First-principles data

Calculations on Sc₃AlN (No. 65) with r2SCAN yield a mean Bader charge (Sc) of 1.36 e, a mean Bader charge (Al) of -1.99 e and a mean Bader charge (N) of -2.07 e.
With HSE12s, we obtain for ordered Li₃As₀.₅P₀.₅ (No. 187) a volume of 15.0 Å³ per atom.
Calculations on Ba₂Pd₃CuGe₄ (No. 115) with r2SCAN yield a states at the Fermi level of 0.53 per eV per atom.
Calculations on a 2D sheet of LaFI₂ (two layers, turned 180°, I over F) with r2SCAN+D3(BJ) yield a calculated smallest direct gap of 3.074 eV.
Calculations on Ta₃Ti₃Ir₂ (No. 155) with MACE-MPA-0 (machine-learned potential) yield a lowest optical phonon at the zone centre (negative if imaginary) of 72.75 cm⁻¹.
With r2SCAN, we obtain for LaMgPdAg (No. 160) a states at the Fermi level of 0.54 per eV per atom.
Calculations on RbK2Na3Br6 (C2/m) with r2SCAN+rVV10 shifted to the HSE06 gap yield a refractive index at long wavelengths of 1.65, an electronic permittivity of 2.73, a refractive index at 589 nm of 1.68, a birefringence at long wavelengths of 0.005, a birefringence at 589 nm of 0.005 and a Abbe number of 37.
With vdW-DF-cx, we obtain for Lu5Sn3 (P63/mcm) an energy of formation of -0.70 eV per atom.
Calculations on Li₄CoCrO₆ (No. 5) with r2SCAN+U yield a magnetisation of 0.36 T.
Calculations on YCo₂P₂ (No. 139) with LDA yield an orbital moment of the most magnetic element of 0.027 μB, a Poisson's ratio (Hill average) of 0.232, a longitudinal speed of sound in a polycrystal of 6.942 km/s, a transverse speed of sound in a polycrystal of 4.102 km/s and an elastic Debye temperature of 575.0 K.
With r2SCAN+rVV10, we obtain for K₂Bi₂SnSe₆ (No. 162) an electron density of states mass of 1.7 m_e, an effective density of conduction states at 300 K of 5.7e+19 per cm³, a distance to the next conduction band of 1.49 eV, a hole mass of 0.70 m_e, a hole density of states mass of 4.7 m_e and an effective density of valence states at 300 K of 2.5e+20 per cm³.
With r2SCAN+rVV10, we obtain for K₂MoO₂S₂ (No. 15) a bulk over shear modulus of 2.28, a longitudinal sound speed of 3.49 km/s, a transverse sound speed of 1.83 km/s, a mean sound speed of 2.05 km/s, a Debye temperature of 216 K and a minimum lattice thermal conductivity of 0.50 W/(m K).
Calculations on magnesium germanium nitride (100)/zirconium diselenide (0001) with r2SCAN+rVV10 with HSE06 band edges yield a valence offset (film less substrate) of -1.03 eV and a conduction offset (film less substrate) of 2.29 eV.
Calculations on a magnesium(0001)/boron nitride (0001) (layered boron nitride type) stack with r2SCAN+rVV10 yield a spacing of 4.13 Å.
With r2SCAN, we obtain for matlockite (PbClF) (P4/nmm) a mean Bader basin volume (Pb) of 20.9 Å³, a mean Bader basin volume (Cl) of 27.6 Å³ and a mean Bader basin volume (F) of 12.8 Å³.
With r2SCAN+rVV10, we obtain for ordered Cs₀.₆Na₀.₄I (No. 71) a density of 4.12 g/cm³, an energy above competing phases of 22 meV/atom and a cohesive energy of 2.82 eV/atom.
Calculations on a neutral sodium monovacancy (site 1 of 2) in Na₂TlSbI₆ (No. 146) (30-atom cell) with optPBE-vdW (remark: doubtful: the moment doesn't fit the electron count, so bands are partly filled on this k-mesh) yield a net spin moment of the cell of 0.556 μB and a largest spin moment on one atom of 0.081 μB.
With r2SCAN+rVV10, we obtain for C₁₄H₁₇ClN₂ (No. 2) an electron density of states mass of 2.7 m_e, an effective density of conduction states at 300 K of 1.1e+20 per cm³, a distance to the next conduction band of 0.12 eV, a hole mass of 9.4 m_e, a hole density of states mass of 5.9 m_e and an effective density of valence states at 300 K of 3.6e+20 per cm³.
With r2SCAN, we obtain for NaBiWMoO8 (I-4) a calculated least direct gap of 3.62 eV and a calculated band gap with spin-orbit coupling of 2.75 eV. Measurements on NaBiWMoO8 (alloy, I41/a) find a band gap of 3.24 eV (optical absorption).
Calculations on Ga2AlInAs3Sb (Cm) (+2% biaxial strain in the (100) plane) with PET-OMat-S (machine-learned potential) (remark: without LO-TO splitting) yield a top optical phonon of 317 cm⁻¹.
With r2SCAN, we obtain for Sr₂Ir₂Ge (No. 15) a net moment of 0.00 μB per atom.
With r2SCAN+rVV10, we obtain for TiTaTe₄ (No. 12) a mean interband ε2 from 800 to 2500 nm of 17.
Calculations on stannite Cu₂ZnGeSe₄(001) with HSE06, as a correction to r2SCAN+rVV10 yield a surface ionisation energy by HSE06 of 5.11 eV and a surface electron affinity by HSE06 at the most stable face of 4.26 eV.
Calculations on NiSbO₄ (No. 74) with r2SCAN+U shifted to the HSE06 gap yield a refractive index at 589 nm (along a) of 2.39, a refractive index at 589 nm (along b) of 2.29 and a refractive index at 589 nm (along c) of 2.12.